Computed values

AgPt₂Te₃ (space group P3̄m1, No. 164); DFT (r2SCAN); Drude plasma energy ħΩ_p 1.26 eV; vF,rms 3.08 ×10⁵ m/s; ρλ 124 ×10⁻¹⁶ Ω m²; ħω_p,min 1.07 eV; maximum plasma frequency 1.34 eV; electrical resistivity times electron mean free path (ρ·λ) for transport along the best axis 116 ×10⁻¹⁶ Ω m²
Rb4AuI2Cl (space group Imma); DFT (PBEsol); hole effective mass (harmonic mean over directions) 3.235 mₑ; relative energy E_rel (reference: P2/m ordering) 4.077 meV/atom
Ag2SnGeS4 (space group Pmn21); r2SCAN shifted to the HSE06 gap; long-wavelength index of refraction 2.75; optical dielectric constant 7.58; RI at 589 nm 3.20; long-wavelength refractive-index anisotropy 0.516; Δn at 589 nm 1.060; E_onset (direct absorption, α = 1/μm) 2.43 eV
PdF2-type zinc(II) fluoride; DFT (r2SCAN); E above hull 33 meV/atom; crystal binding energy relative to isolated atoms 3.63 eV/atom; mass per unit volume 5.44 g/cc; vs measured: ZnF2 (P42/mnm): cohesive energy = 244.8 kcal/mol; ZnF2 (tetragonal, P42/mnm): density = 4.9 g/cm³
Sr2Sn3O8 (space group P63mc); hybrid DFT (HSE06); computed bandgap 3.65 eV
C₂₀H₂₀AgF₆N₄P (space group I4̄, No. 82); r2SCAN+rVV10; magnitude of the N quadrupole coupling constant 3.87 MHz; highest zero-field quadrupole resonance frequency of the N nuclei 3.20 MHz
P₆Pd₁₂Sr (space group R3̄m, No. 166); DFT (r2SCAN); color coordinate L* 72; a* coordinate in CIELAB color space 4; colour coordinate b* 6; CIELAB chroma 7
magnesium scandium selenide spinel, native Sc interstitial, at the allowed chemical potentials that minimize its formation energy; r2SCAN with HSE06 band edges; ΔEf(q = +3) with the Fermi energy at the VBM -3.03 eV; ΔEf(q = +2) with the Fermi energy at the VBM -1.75 eV; ΔEf(q = +1) with the Fermi energy at the VBM -0.04 eV; ΔEf(q = 0) with the Fermi energy at the VBM 1.94 eV; ΔEf(q = -1) with the Fermi energy at the VBM 4.12 eV
Fe₁₂O₁₃ (space group P1, No. 1); r2SCAN+U; root-mean-square displacement of Fe along one axis at 0 K 0.042 Å; root-mean-square displacement of O along one axis at 0 K 0.055 Å
cubic FeSi(100)/orthorhombic Rh₂S₃(100) interface; r2SCAN+rVV10 with HSE06 band edges; valence band offset (FeSi relative to Rh₂S₃) -0.17 eV; conduction band offset (FeSi relative to Rh₂S₃) 0.14 eV
C₆TaZr₅ (space group C2/m, No. 12); DFT (r2SCAN); Drude plasma energy ħΩ_p 4.44 eV; vF,rms 7.47 ×10⁵ m/s; ρλ 18.9 ×10⁻¹⁶ Ω m²; ħω_p,min 4.35 eV; maximum plasma frequency 4.55 eV; electrical resistivity times electron mean free path (ρ·λ) for transport along the best axis 18.1 ×10⁻¹⁶ Ω m²
tetragonal BaNb₄O₆(001) on cubic ScSe(100); r2SCAN+rVV10; work of separation W_sep 1.60 J/m²; shortest distance across the interface 2.11 Å; contact potential difference 0.44 eV
C₂Cr₄GeSn (space group P6̄m2, No. 187); DFT (r2SCAN); cell volume per atom 12.8 Å³/atom
chalcopyrite zinc tin diphosphide (space group I4̄2d, No. 122), F-on-P substitution, substitution level 1/16; DFT (PBEsol); computed width of the largest electronic gap close to EF 0.549 eV; computed energy separation between the highest filled and lowest empty states 0.549 eV; vs measured: undoped ZnSnP2 (chalcopyrite, I-42d): band gap = 1.6 eV
BaO₈TiV₂ (space group P3̄m1, No. 164); DFT (r2SCAN) (remark: without LO-TO splitting); top zone-centre optical mode 988 cm⁻¹
B2 CoTi; PBEsol+DMFT; largest local d moment surviving at long times in the paramagnet 0.493 μB; maximum instantaneous local moment of a d shell 1.626 μB
BaMgO₂ (space group Cmcm, No. 63), native O interstitial; r2SCAN with HSE06 band edges (remark: further charges may be stable); (0/−) level relative to the valence band maximum 2.74 eV; (0/−) level's depth below the conduction band minimum 1.95 eV; (−/2−) level relative to the valence band maximum 3.34 eV; (−/2−) level's depth below the conduction band minimum 1.35 eV
AcIMnO₆ (space group P312, No. 149); DFT (r2SCAN); heat of formation -1.77 eV/atom
ClKO₃Pu (space group Cmcm, No. 63); r2SCAN+U; electric field gradient Vzz at K -1.29 ×10²¹ V/m²; K-site field-gradient asymmetry parameter 0.37; magnitude of the K quadrupole coupling constant 1.88 MHz; highest zero-field quadrupole resonance frequency of the K nuclei 0.961 MHz; electric field gradient Vzz at Cl -4.34 ×10²¹ V/m²; Cl-site field-gradient asymmetry parameter 0.63
a-Al₂Ba₂O₅/4H-SiC gate stack; r2SCAN with hybrid band edges (remark: a learned potential made the glass; this method failed a lab check: barrier for electrons); conduction band discontinuity (Al₂Ba₂O₅ relative to 4H-SiC) 0.776 eV
CdHg₂STe₃Zn (space group Amm2, No. 38), -2.4% biaxial (001) strain at constant perpendicular cell length; PET-OMat-S (machine-learned potential); strain energy 10.35 meV/atom; mean in-plane stress (negative in compression) -2.272 GPa
amorphous 26.7Nb₂O₅·26La₂O₃·47.3ZrO₂; r2SCAN+rVV10 (remark: a learned potential made the glass; this method failed its lab check; its conductivities tend to be low); Allen–Feldman thermal conductivity κAF at T = 600 K 0.914 W/m-K
zinc monoxide (space group P3m1, No. 156); r2SCAN shifted to the HSE06 gap; computed absorption onset energy minus bandgap 0.01 eV; E_onset (direct absorption, α = 10/μm) 3.10 eV; optical absorption coefficient for vertical transitions at a wavelength of 589 nm 0.00 per μm; ideal solar cell efficiency for a 0.5 μm thick absorber with direct absorption only 13.2 %
(112̄0)-oriented Ca₃O₆Pt surface (space group R3̄, No. 148); DFT (r2SCAN); γ_surf 1.05 J/m²
Ga₄Ru₃Y₂ (space group Fmmm, No. 69); DFT (r2SCAN); yttrium 4d occupation number per atom 2.1; occupied Y 4d band center relative to the Fermi level -2.48 eV; ruthenium 4d occupation number per atom 7.3; occupied Ru 4d band center relative to the Fermi level -2.61 eV; gallium 4s occupation number per atom 1.1; occupied Ga 4s band center relative to the Fermi level -6.48 eV
GaLiSTe (space group Cc, No. 9); MACE-MPA-0+D3(BJ) (machine-learned potential); min. optical phonon freq. at Γ (imag. as negative) 65.00 cm⁻¹
zeta-divanadium pentoxide (space group C2/m, No. 12); DFT (r2SCAN); hole effective mass along the b axis 3.0 mₑ; hole effective mass along the a axis 9.4 mₑ
Zr₅₁Ti₄₉ metallic glass; DFT (r2SCAN) (remark: a learned potential made the glass); mass density ρm 5.702 g/cc; CN_avg 12.095; mean bond distance 3.053 Å; energy of formation ΔEf 0.138 eV/atom
Au₂BaS₄Sn (space group C222₁, No. 20), F-on-S substitution, 8c (0.22, 0.32, 0.01); hybrid DFT (HSE06) (remark: further charges may be stable); (+/−) level relative to the valence band maximum 0.67 eV; (+/−) level's depth below the conduction band minimum 0.81 eV
AlCo₂La (space group R3̄m, No. 166); DFT (PBEsol) (remark: doubtful: it relaxed to a cell whose proportions differ from the given one's by over 8%); cell volume per atom 18.1 Å³/atom
NbOsSb (space group F4̄3m, No. 216); HSEsol; computed bandgap 0.87 eV
C₂Ge₂Pb₃Sn (space group Pmm2, No. 25); SOGGA; electronic density of states near the Fermi level (within about 0.2 eV) 0.275 states/eV per atom